Simulation summary

Q: What does r²SCAN give for Sc$_{2}$Nb$_{4}$Zn$_{3}$C$_{3}$ (C2/c, monoclinic)?
A: The formation enthalpy is -0.6 eV/atom.

Q: What does PBEsol give for BaCoSi(100) surface (P4/nmm, tetragonal) (5.8-Å-thick slab)?
A: The total magnetic moment per atom is 0.0 Bohr magnetons per atom.

Q: What does MACE-MPA-0 (machine-learned potential) give for AlNbO$_{4}$ (I$\bar{4}$m2, tetragonal) (initial symmetry I$\bar{4}$m2)?
A: The isotropic shear modulus μ (Hill approximation) is 56.99 GPa, the E$_{VRH}$ is 152.9 GPa, the stiffness matrix element C11 is 294.1 GPa, the stiffness matrix element C12 is 134.3 GPa, the stiffness matrix element C13 is 121.4 GPa and the stiffness matrix element C33 is 170.2 GPa.

Task: estimate the r²SCAN result for NaN3 (C2/m).
Answer: formation enthalpy -0.1 eV/atom
Experiment gives NaN3 (R-3m) a formation enthalpy of 21.7 kJ/mol (298.15 K).

Q: What does r²SCAN give for LaAgOSe (P4/nmm)?
A: The average energy of the polar longitudinal-optic modes is 34 meV.

Task: estimate the r²SCAN result for rhombohedral ordered ZnS$_{0.25}$Se$_{0.25}$Te$_{0.5}$ (R3m).
Answer: unit cell dimension a 4.125 Å and c-axis lattice parameter 80.67 Å

Q: What does HSE06 give for Ca2AlRuO6 (P4/mmm)?
A: The calculated direct band gap is 2.30 eV.

Q: What does HSE06 give for Ca$_{2}$MgBiN (P4/mmm, tetragonal)?
A: The calculated electronic band gap is 0.0 eV.

Q: What does r²SCAN give for Zr2Pt2GaBi (I-42d) (remark: signs depend on the cell's orientation)?
A: The linear electrooptic coefficient r41 (electronic only) is -2.07 pm/V and the linear electrooptic coefficient r63 (electronic only) is -2.08 pm/V.

Q: What does r²SCAN give for BaCu$_{5}$Si$_{2}$ (Immm, orthorhombic)?
A: The Ba 5p orbital occupancy per atom is 6.0, the E$_{F}$-referenced center of mass of the occupied Ba 5p partial DOS is -13.57 eV, the Cu 3d orbital occupancy per atom is 9.8, the E$_{F}$-referenced center of mass of the occupied Cu 3d partial DOS is -3.25 eV, the Si 3p orbital occupancy per atom is 3.8 and the E$_{F}$-referenced center of mass of the occupied Si 3p partial DOS is -3.36 eV.

Task: estimate the r²SCAN result for ZrTi$_{2}$Te (Cmcm, orthorhombic).
Answer: DOS at the Fermi level (SOC included) 0.59 per eV per atom

Q: What does r2SCAN+U+rVV10 give for CrF5 (Pbcm)?
A: The formation energy relative to the convex hull is 0.0 meV per atom and the D$_{calc}$ is 3.16 g/cm3.

Task: estimate the r2SCAN+U shifted to the HSE06 gap result for Ba$_{2}$Ni(BO$_{3}$)$_{2}$ (R$\bar{3}$m, rhombohedral).
Answer: real part of the refractive index at 589 nm with the electric field perpendicular to c 1.88 and n$_{c}$(589 nm) 1.78

Task: estimate the r2SCAN+U result for SrCa$_{7}$Mn$_{6}$Fe$_{2}$O$_{24}$ (Amm2, orthorhombic).
Answer: strontium 4d density of states at the Fermi energy per eV per strontium atom 0.002, calcium 3d density of states at the Fermi energy per eV per calcium atom 0.004, manganese 3d density of states at the Fermi energy per eV per manganese atom 0.033, iron 3d density of states at the Fermi energy per eV per iron atom 0.18 and oxygen 2p density of states at the Fermi energy per eV per oxygen atom 0.071

Q: What does r²SCAN give for MgNbB$_{4}$ (Pmmm, orthorhombic)?
A: The D$_{calc}$ is 4.82 g/cm3, the energy above the convex hull of competing phases is 5 meV per atom, the crystal binding energy relative to isolated atoms is 6.01 eV/atom and the N(E$_{F}$) is 0.17 per eV per atom.

Task: estimate the r2SCAN shifted to the HSE06 gap+SOC result for Ag$_{2}$Bi$_{2}$Al$_{2}$S$_{3}$Cl$_{8}$ (P$\bar{6}$2c, hexagonal).
Answer: zero-frequency electronic refractive index 2.13, optical dielectric constant 4.55, n(589 nm) 2.37, static electronic birefringence 0.126, birefringence at 589 nm 0.347 and E$_{onset}$ (direct absorption, α = 1/μm) 2.10 eV

Task: estimate the r2SCAN+U+rVV10 result for MgFe2Br8 (C2/m).
Answer: formation energy relative to the convex hull 52 meV per atom and D$_{calc}$ 3.86 g/cm3

Q: What does r²SCAN give for TiSnO$_{4}$ (Cmmm, orthorhombic)?
A: The formation enthalpy is -2.6 eV/atom.

Task: estimate the r2SCAN+DMFT on the frontier bands at 600 K result for SrV4O9 (P4/n).
Answer: instantaneous m$_{loc}$ along one axis (DMFT, frontier bands) 1 μB

Task: estimate the r²SCAN result for RbCsNa$_{2}$SeS (Imm2, orthorhombic).
Answer: D$_{calc}$ 3.368 g/cm3, nearest-neighbor distance averaged over all atoms 3.093 Å, unit cell dimension a 6.851 Å, unit-cell edge length b 6.868 Å, c-axis lattice parameter 15.73 Å and mean Cs-site bond distance (CN = 9) 3.648 Å

Q: What does r2SCAN+rVV10 give for ordered Hf$_{0.75}$Ti$_{0.25}$S$_{2}$ (R$\bar{3}$m, rhombohedral)?
A: The ratio of bulk to shear moduli (K/G) is 1.82, the P-wave velocity V$_{P}$ is 3.55 km/s, the transverse sound velocity is 2.00 km/s, the average sound velocity is 2.22 km/s, the Θ$_{D}$ is 236 K and the κ$_{ph}$,min is 0.53 W m-1 K-1.

Task: estimate the r2SCAN+rVV10 result for ScGe$_{2}$(010)/tetragonal GeO$_{2}$(100) (remark: this method failed a lab check: work of separation).
Answer: ideal work of separation (W$_{sep}$) 2.03 J m-2

Q: What does r²SCAN give for CaAlCrO$_{4}$ (P2$_{1}$/m, monoclinic)?
A: The bulk modulus K is 163 GPa.

Q: What does r2SCAN+rVV10 give for RbHgPuS3 (Cmcm)?
A: The average partial charge on rubidium by Bader partitioning is 0.84 e, the average partial charge on mercury by Bader partitioning is 0.37 e, the average partial charge on plutonium by Bader partitioning is 1.81 e and the average partial charge on sulfur by Bader partitioning is -1.01 e.

Task: estimate the HSE06 result for Zn vacancy in BaZn3V2O8(OH)2 (R-3m) (remark: By its imaginary polar vibration the perfect crystal would distort at 0 K, and these numbers are for the undistorted form).
Answer: (2+/+) CTL above the VBM 0.40 eV and (2+/+) CTL below the CBM 4.26 eV

Q: What does r²SCAN give for BaFe$_{2}$As$_{2}$ (I4/mmm, tetragonal)?
A: The V$_{zz}$(Ba) is -5.89 ×10²¹ V/m², the asymmetry parameter of the electric field gradient at Ba is 0.35, the absolute value of the nuclear quadrupole coupling constant of barium is 33.6 MHz, the highest Ba NQR frequency is 17.1 MHz, the V$_{zz}$(Fe) is -2.51 ×10²¹ V/m² and the asymmetry parameter of the electric field gradient at Fe is 0.77.

Task: estimate the r²SCAN result for BaAg$_{2}$GeS$_{4}$ (I$\bar{4}$2m, tetragonal).
Answer: formation enthalpy -0.9 eV/atom

Task: estimate the r²SCAN result for Ti$_{2}$Pd$_{2}$Au(010) surface (Cmcm, orthorhombic).
Answer: γ$_{surf}$ 1.6 J m-2

Q: What does r2SCAN+U give for LaFeO$_{3}$ perovskite (Pnma, orthorhombic)?
A: The largest local spin moment inside an integration sphere is 3.93 μB, the splitting between spin-up and spin-down bands averaged over the top 1 eV of filled states is 0.012 eV, the avg. spin splitting (CBM to CBM + 1 eV) is 0.005 eV and the energy of the lowest competing magnetic order relative to the lowest altermagnetic order is 33 meV per magnetic atom.
Measurements on it find an ordered moment of 4.6 μB (orthorhombic perovskite, for Fe).

Q: What does r²SCAN give for HfZrBiAs (P$\bar{6}$m2, hexagonal)?
A: The absolute value of the nuclear quadrupole coupling constant of zirconium is 8.23 MHz, the highest Zr NQR frequency is 2.47 MHz, the V$_{zz}$(As) is 0.82 ×10²¹ V/m², the asymmetry parameter of the electric field gradient at As is 0.00, the absolute value of the nuclear quadrupole coupling constant of arsenic is 6.15 MHz and the highest As NQR frequency is 3.07 MHz.

Task: estimate the r2SCAN+rVV10 with HSE06 band edges result for SmRh(110)/Sr$_{2}$SnS$_{4}$(010) (remark: this method failed a lab check: a barrier's change between two metals on one substrate; 4f levels left out).
Answer: n-type barrier height 0.32 eV and p-type barrier height 3.26 eV

Task: estimate the HSE06 result for CsAgBr$_{2}$ (Cmcm, orthorhombic).
Answer: calculated direct band gap 3.79 eV and calculated band gap with SOC 3.29 eV